Formula	Space group	System	expt.	Method	Calculated bandgap energy [eV]
rock-salt ZrN	Fm-3m	-2.25% biaxial strain in the (001) plane, other dimensions held	unstrained ZrN (Fm-3m): band gap 0 eV (a metal, no gap)	WC	0.00
calcite-type MgCO₃	-	-	-	DFT (PBE)	5.04
Zn2Hf5O11F2	P1	-	-	HSE06 hybrid DFT	5.55
Eu1 Ir1 Sn2	Cmcm	-	-	DFT-LDA	0.00